First-principles data

[DFT-HSE06] (112) ordered Cd0.5Zn0.5S surface [P-4m2], top layer S, then CdZn, from the bulk band edges: VBM depth below vacuum = 6.64 eV
[r2SCAN+rVV10] Ca2MgSb2 [Cmc21], at 300 K: cubic force at classical thermal amplitudes (% of harmonic) = 18, % of heat-carrying phonon scattering from 4ph processes = 12, wave-like tunneling share of κ_L in percent = 7
[a photodiode's simulation (drift-diffusion from r2SCAN+rVV10 and HSE06, with an input set by hand)] BaTe3 [P-42_1m], wavelength: 980, thickness: 1500, diameter: 20, bias: 2, gap: HSE06, bands: hse06, hole mobility: 40 (remark: with an input set by hand): photodiode quantum efficiency (QE) at 980 nm = 0.00 %, bandwidth × quantum efficiency = 0.00 GHz
[DFT-HSE06] (111) elpasolite F6NaRb2Y surface, top layer half a layer of Na, then RbF3, from the bulk band edges: VBM depth below vacuum = 8.07 eV
[r2SCAN+rVV10] S7Te [P2_1]: heat of formation = 0.03 eV/atom
[DFT-r2SCAN] CuMgSc [P-62m]: Sc 3d projected DOS at the Fermi level (states/eV per Sc atom) = 1.44, Cu 3d projected DOS at the Fermi level (states/eV per Cu atom) = 0.086
[r2SCAN+U] F2O4Ru2V [P4_2/mnm]: highest magnetic moment on any atom = 1.45 μ_B, magnetization = 0.12 T, magnitude of the spin polarisation P at the Fermi energy = 2 %, ferromagnetic stabilization energy relative to the lowest competing magnetic order = -65 meV per magnetic atom
[DFT-r2SCAN] ScHf5Ir6 [Immm]: average interband ε₂ between 800 and 2500 nm = 30
[DFT-r2SCAN] CaGa2Al6 [P4/mmm]: product of resistivity and electron mean free path along the least favourable axis = 19.9 ×10⁻¹⁶ Ω m²
[DFT-HSE06] Bi2SbSc [Cmc2_1]: density of states within about 0.2 eV of the Fermi energy = 0.450 states/eV per atom, VRH shear modulus G = 26.81 GPa, VRH-averaged elastic modulus E = 69.10 GPa, Poisson's ratio (Hill) = 0.288, longitudinal sound velocity v_l (polycrystalline) = 3.190 km s⁻¹, transverse acoustic velocity v_T in polycrystalline form = 1.739 km s⁻¹
[DFT-r2SCAN] V6CS2 [C2/m]: V 3d projected DOS at the Fermi level (states/eV per V atom) = 0.87, C 2p projected DOS at the Fermi level (states/eV per C atom) = 0.052, S 3p projected DOS at the Fermi level (states/eV per S atom) = 0.077
[r2SCAN+rVV10] TiN(001)/Sr-terminated SrZrO3(101) (orthorhombic perovskite structure): interfacial separation = 2.29 angstrom
[DFT-HSE06] alpha-Fe2O3, Fe(2p3/2) photoemission peak: binding energy E_B (E_VBM = 0) = 707.11 eV
[DFT-r2SCAN] AuF6Sr2 [Cmce]: average on-site force constant of Sr = 128 N/m, average on-site force constant of Au = 250 N/m, average on-site force constant of F = 83 N/m
[HSE06+D3] MgS [P4/nmm]: crystal density = 2.296 g/cm3, mean nearest-neighbour distance = 2.468 angstrom, lattice parameter a = 4.446 angstrom, unit-cell parameter c = 4.124 angstrom, mean distance d_avg of the 4 nearest atoms from the S site = 2.468 angstrom; vs measured: MgS (cubic, Fm-3m): density = 2.68 g/cm³ (298 K)
[r2SCAN+U ΔSCF, scaled to measurement] AlLaMgN4Si [I-4]: estimated E_abs (Ce³⁺, lowest 4f→5d) = 2.58 eV
[DFT-r2SCAN] Ca2O4Ru [Pbca], temperature: 600 K: κ_L,a = 3.5 W/mK, lattice thermal conductivity κ_l in the b direction = 3.4 W/mK, κ_L,c = 3.5 W/mK
[r2SCAN and r2SCAN+rVV10] Ag2MgSe4Sn [I-4]: total (electronic + ionic) dielectric constant = 9.8
[DFT-r2SCAN] B2CaH8 [P4_2/m]: largest electro-optic tensor element r_ij = 0.00 pm/V, (n³r)_max = 0.00 pm/V, maximum electro-optic figure of merit n³r/ε (ε along the field) = 0.00 pm/V
[HSE06 + SOC] In0.6875Ga0.3125As/In0.875Al0.125As0.6875P0.3125 on InP(001): conduction band offset E_c(In0.875Al0.125As0.6875P0.3125) − E_c(In0.6875Ga0.3125As) = 0.256 eV, valence band offset E_v(In0.6875Ga0.3125As) − E_v(In0.875Al0.125As0.6875P0.3125) = 0.160 eV, theoretical energy gap of In0.6875Ga0.3125As = 0.477 eV, theoretical energy gap of In0.875Al0.125As0.6875P0.3125 = 0.894 eV
[DFT-r2SCAN] CsLuO8W2 [P2/c]: electron–LO-phonon coupling constant α_e = 8.23, hole Fröhlich coupling constant = 15.3, average longitudinal optical (LO) phonon energy = 47 meV
[DFT-r2SCAN] La3Pd8Ag [R3m]: abs. cross section per particle volume (small sphere in water, 400–700 nm) = 14 μm²/μm³, abs. cross section per particle volume (small sphere in water, 700–1350 nm) = 4.4 μm²/μm³
[r2SCAN+D3] Cs2CuCl4 [Pnma]: cell volume per atom = 32.1 A^3/atom; vs measured: volume = 32.85 Å³/atom (diffraction)
[PET-MAD-S 1.6 (machine-learned potential)] SrGeZnSb2 [Cmc21]: frequency of the lowest Γ-point optical mode (negative values denote imaginary frequencies) = 49.17 cm-1
[DFT-r2SCAN] AuSi [Cmcm]: heat of formation = -0.01 eV/atom
[HSE06 + SOC] NbO2 [I4_1/a], hole transport: S at carrier concentration 1e+18 cm⁻³ and T = 300 K = 740 μV/K, S at carrier concentration 1e+19 cm⁻³ and T = 300 K = 542 μV/K, S at carrier concentration 1e+20 cm⁻³ and T = 300 K = 343 μV/K, S at carrier concentration 1e+21 cm⁻³ and T = 300 K = 142 μV/K
[EAM (force field)] Co8Ni4PdPt [Pm]: transverse acoustic velocity v_T in polycrystalline form = 2.469 km s⁻¹, Debye temperature from elastic wave velocities = 363.8 K
[PET-OMat-S (machine-learned potential)] C2Hf2TiW3 [P3m1], +2.25% (0001) biaxial strain: E_strain = 16.05 meV atom⁻¹, mean biaxial stress (tension positive) = 7.313 GPa
[DFT-r2SCAN] Ce2Mn3Cu9As7 [P-6]: highest magnetic moment on any atom = 4.09 μ_B, magnetization = 0.00 T, magnitude of the spin polarisation P at the Fermi energy = 0.00 %
[r2SCAN shifted to the HSE06 gap] AuCe2OP2 [P-1]: n at 589 nm along the indicatrix axis 42° from the crystallographic c axis = 3.68, n(589 nm) at 50° from the b axis = 3.91, RI at 589 nm (vibration direction 5° from a) = 4.27
[r2SCAN+rVV10] InBrCl4 [C2/c]: Cl 3p-band center vs. VBM (occupied states) = -2.17 eV
[DFT-r2SCAN] Ca2BiTaO6 [Cmc21]: cell volume per atom = 15.4 A^3/atom